Task: estimate the r2SCAN with HSE06 band edges result for strontium on the silver site (Sr(Ag)) in GaAgGeS4 [I-4, no. 82].
Answer: charge-state transition level (3-/1-) referenced to the VBM 2.95 eV and charge-state transition level (3-/1-) under the CBM 0.12 eV

Q: What does PBEsol+DMFT at 600 K with a fixed double counting, paramagnetic give for In4Co [Im-3m, no. 229]?
A: The band gap of the paramagnetic state from DMFT is 0.0 eV, the mass enhancement m*/m from DFT+DMFT is 1.33, the DMFT Sommerfeld coefficient per mole of formula units is 14.5 mJ/(mol K²), the largest single-axis instantaneous local moment from dynamical mean-field theory is 1.42 μB and the DMFT long-time local moment along one axis in the paramagnetic state, maximum over sites is 0.36 μB.

Q: What does DFT-r2SCAN give for Sc4Sb3As [Cmmm, no. 65]?
A: The mean ε2 over 800–2500 nm (interband only, no Drude term) is 12.

Q: What does DFT-r2SCAN give for K3O3N [I4cm, no. 108]?
A: The volume per atom is 19.0 Å3/atom.
Experimentally, it has a volume of 19.74 Å³/atom (diffraction).

Task: estimate the r2SCAN+D3(BJ) result for C2H5O3Re [P21/c, no. 14].
Answer: volume per atom 10.6 Å3/atom
In the lab, it shows a volume of 11.16 Å³/atom (150 K, diffraction).

Q: What does vdW-DF2 give for Cs2GeCl5Br [I4mm, no. 107] (+0.8% uniaxial strain parallel to [110])?
A: The computed direct band gap is 0.930 eV.

Q: What does r2SCAN+rVV10 give for K3Pr2HoSe6 [C2/m]?
A: The splitting of the top two valence bands is 0.00 eV.

Task: estimate the r2SCAN+rVV10 shifted to the HSE06 gap result for SnAg2K2Te4 [Fmm2, no. 42].
Answer: computed excess of the optical onset over the energy gap 0.61 eV, optical absorption edge at 10 μm⁻¹ (direct transitions only) 2.03 eV, α at 589 nm (direct transitions only) 15 per μm and photovoltaic efficiency limit of a 0.5 μm film from direct optical transitions 18.3 %

Q: What does DFT-r2SCAN give for Ca7GeN6 [Pbcn]?
A: The effective electron mass in the b direction is 0.35 mₑ, the effective mass of electrons along the crystallographic c axis is 0.39 mₑ and the me* along a is 0.41 mₑ.

Task: estimate the r2SCAN+rVV10 result for Y8C3O [R-3m, no. 166].
Answer: CIELAB lightness 63, CIE a* 7, b* 4 and chroma C* 8

Task: estimate the r2SCAN+rVV10 result for Ag2BaSiSe2S2 [C2, no. 5].
Answer: shear modulus G 18.2 GPa, E-modulus 48.2 GPa, negative ratio of transverse to axial strain 0.32, density ρ 5.17 g/cm³, K 41.6 GPa and AU 0.72

Q: What does r2SCAN+rVV10 give for Pm-3m KTaO3(110) on R-3m RbLuSe2(11-20)?
A: The ideal work of separation (W_sep) is 0.58 J/m^2, the minimum atom–atom distance between film and substrate is 2.14 angstrom and the interface dipole barrier is -0.35 eV.

Q: What does DFT-PBEsol give for RhLiNa2H6 [Fm-3m, no. 225]?
A: The computed bandgap energy is 2.97 eV.

Task: estimate the HSE06 + spin-orbit coupling result for Ag3PO4 [I-42m].
Answer: a-axis electrical conductivity per relaxation time σ/τ of the undoped material at 900 K 0.00041 ×10¹⁸ per Ω m s and intrinsic σ/τ along c at 900 K 0.00032 ×10¹⁸ per Ω m s

Q: What does r2SCAN+rVV10 give for spinel Sc2MgTe4?
A: The computed bandgap energy is 0.74 eV.

Task: estimate the DFT-r2SCAN result for Zn2Rh2W [Cmmm, no. 65].
Answer: DOS at EF with SOC 0.42 per eV per atom and atomisation energy per atom including spin-orbit effects 4.46 eV/atom

Task: estimate the HSE06 + spin-orbit coupling result for conduction electrons in AlInZn3O6 [R3m, no. 160].
Answer: thermoelectric power at 900 K and a carrier density of 1e+18 cm⁻³ -484 μV K⁻¹, thermoelectric power at 900 K and a carrier density of 1e+19 cm⁻³ -289 μV K⁻¹ and thermoelectric power at 900 K and a carrier density of 1e+20 cm⁻³ -116 μV K⁻¹

Q: What does DFT-r2SCAN give for ZnCaRbF6 [Imma, no. 74]?
A: The Vzz(Rb) is 2.65 ×10²¹ V/m², the Rb quadrupolar asymmetry parameter ηQ is 0.28, the magnitude of e²qQ/h at the Rb site is 8.55 MHz, the max. NQR freq. (Rb) is 4.33 MHz, the Vzz(Ca) is -5.04 ×10²¹ V/m² and the Ca quadrupolar asymmetry parameter ηQ is 0.15.

Q: What does DFT-r2SCAN give for SnIrRhLaP [P4/nmm, no. 129]?
A: The enthalpy of formation is -0.95 eV/atom.

Task: estimate the DFT-HSE06 result for NbZrSb [I4/mmm, no. 139] ((100) biaxial strain, ε∥ = +2%, ε⊥ = 0).
Answer: computed bandgap energy 0.00 eV

Task: estimate the r2SCAN+rVV10 result for Au2SrGeSe4 [I222, no. 23].
Answer: Vzz(Sr) -5.34 ×10²¹ V/m², Sr quadrupolar asymmetry parameter ηQ 0.32, magnitude of e²qQ/h at the Sr site 39.4 MHz, max. NQR freq. (Sr) 6.51 MHz and Vzz(Ge) 0.52 ×10²¹ V/m²

Q: What does r2SCAN+rVV10 give for the (011) surface of Cs2AgAsTe4 [Fddd]?
A: The surface energy per unit area is 0.21 J/m^2.

Q: What does DFT-r2SCAN give for Ba2AsF7 [C2/c]?
A: The single-crystal elastic constant C46 is 2.8 GPa.

Q: What does DFT-r2SCAN give for Pd3Li2B [P4332, no. 212]?
A: The unscreened Drude plasma frequency ħω_p is 2.82 eV, the −Re(ε)/Im(ε) at a wavelength of 633 nm is 0.12, the absorptance averaged over the solar spectrum in the opaque limit is 39 %, the VLT (10 nm film) is 27 % and the mean ε2 over 800–2500 nm (interband only, no Drude term) is 42.

Q: What does r2SCAN+U give for Pu2Cs2O7 [C2/m, no. 12]?
A: The net magnetic moment μ is 0.00 μB per atom.

Q: What does r2SCAN with HSE06 band edges give for Pt3Si/SiGe (100)?
A: The φBn is 0.718 eV and the φBp is 0.317 eV.

Task: estimate the PET-MAD-S 1.6 (machine-learned potential) result for Mg4ZnS2Te3 [R3m].
Answer: isotropic shear modulus μ (Hill approximation) 18.96 GPa, VRH-averaged elastic modulus E 49.85 GPa, single-crystal elastic constant C11 74.53 GPa, single-crystal elastic constant C12 31.05 GPa, single-crystal elastic constant C13 27.24 GPa and single-crystal elastic constant C33 83.51 GPa

Q: What does r2SCAN+rVV10 give for PdRb2HBr6 [C2/m, no. 12]?
A: The nearest-neighbour bond length d(H–Br) is 1.69 angstrom, the nearest-neighbour bond length d(Pd–Br) is 2.47 angstrom and the nearest-neighbour bond length d(Rb–Br) is 3.56 angstrom.

Q: What does r2SCAN+U give for NpIn2PbBr8 [P2/m, no. 10]?
A: The magnitude of the Np spin magnetic moment with spin-orbit coupling is 2.87 μB and the total spin magnetization with SOC is 2.89 μB per formula unit.

Q: What does SevenNet-l3i5 (machine-learned potential) give for WCoGe [Pnma] (remark: doubtful: it relaxed to a cell whose proportions differ from the given one's by over 8%)?
A: The volume per atom is 13.4 Å3/atom.

Task: estimate the DFT-PBEsol result for AuFe [P4/nmm, no. 129].
Answer: density ρ 14.68 g/cm³, ⟨dNN⟩ 2.550 angstrom, a 2.998 angstrom, c-axis length 6.361 angstrom and average Fe-site bond length (13 nearest neighbors) 2.709 angstrom

Q: What does r2SCAN+rVV10 give for Ir2La4Te [R-3m, no. 166]?
A: The partial DOS of La 5d states at EF per eV and La atom is 0.43, the partial DOS of La 4f states at EF per eV and La atom is 0.037, the partial DOS of Ir 5d states at EF per eV and Ir atom is 0.058, the partial DOS of Te 5s states at EF per eV and Te atom is 0.010 and the partial DOS of Te 5p states at EF per eV and Te atom is 0.033.